Simulation summary

DFT (PBEsol) predicts that Bi2Ni2P2Pd2Zr3 in Pm, no. 6 has a volume of 17.9 Å³/atom.
r2SCAN + SOC predicts that free holes in Ag5Cl2PS4 in Amm2, no. 38 has a Seebeck coefficient at 900 K (doping 1e+18 per cm³) of 783 μV/K, a Seebeck coefficient at 900 K (doping 1e+19 per cm³) of 585 μV/K, a Seebeck coefficient at 900 K (doping 1e+20 per cm³) of 388 μV/K and a Seebeck coefficient at 900 K (doping 1e+21 per cm³) of 197 μV/K.
r2SCAN meta-GGA gives Fe3Ni7PdPt in Pmmm, no. 47 a volume of 11.8 Å³/atom.
DFT (PBEsol) predicts that BaBi2O2SrTe3 in Cm, no. 8 has an elastic Debye temperature of 179.6 K.
r2SCAN meta-GGA predicts that Au3Zn in Cmmm, no. 65 (constrained to the Au3Ag lattice) (remark: doubtful) has a mean Fermi velocity of 11.27 10⁵ m/s.
HSE06 + SOC gives electron transport in half-Heusler FeNbSb a Seebeck coefficient at 600 K (doping 1e+18 per cm³) of -548 μV/K, a Seebeck coefficient at 600 K (doping 1e+19 per cm³) of -352 μV/K, a Seebeck coefficient at 600 K (doping 1e+20 per cm³) of -169 μV/K and a Seebeck coefficient at 600 K (doping 1e+21 per cm³) of -57 μV/K.
PET-MAD-S 1.6 (machine-learned potential) predicts that SrLa2S2F4 in I4/mmm (-1% biaxial strain in the (001) plane) (remark: without LO-TO splitting) has a top optical phonon of 377 cm-1.
r2SCAN meta-GGA gives a randomly substituted solid solution of Ga0.938Mo0.062N in P63mc, no. 186 a volume of 11.5 Å³/atom.
LDA (VWN) predicts that C2Si3 in I-4m2, no. 119 has a density of states within about 0.2 eV of the Fermi level of 0.415 states/eV per atom.
PBEsol0 gives tetragonal O3SrTi in I4/mcm, no. 140 ((001) biaxial strain, ε_∥ = -3%, ε_⊥ = 0) a calculated band gap of 4.35 eV. Experimentally, unstrained O3SrTi (perovskite, I4/mcm) has a band gap of 3.26 eV (single crystal, 3 K, optical absorption).
HSE06 hybrid DFT gives BrCsI2Mn in I4cm, no. 108 a calculated band gap of 3.41 eV.
r2SCAN meta-GGA gives the (11-20) O3-type CoNaO2 surface (8.7 Å slab) (remark: doubtful: the run may have ended in a false, metastable or unconverged electronic or spin state) a surface energy of 1.89 J/m2.
r2SCAN+rVV10 gives NiCoSe4 in P2/m a mean Bader basin volume (Ni) of 10.5 Å³, a mean Bader basin volume (Co) of 10.2 Å³ and a mean Bader basin volume (Se) of 21.6 Å³.
DFT (PBEsol) gives AlGaLa in P-6m2, no. 187 a phonon-limited resistivity at 300 K of 42.9 μΩ cm.
r2SCAN meta-GGA predicts that YPdGe2 in Immm has a states at the Fermi level of 0.33 per eV per atom.
r2SCAN meta-GGA gives the (0001) GaLaZn surface in P63/mmc, no. 194 (top layer a half-occupied layer of La, then ZnGa) an outer atoms move out from slab middle (La) of -0.34 Å.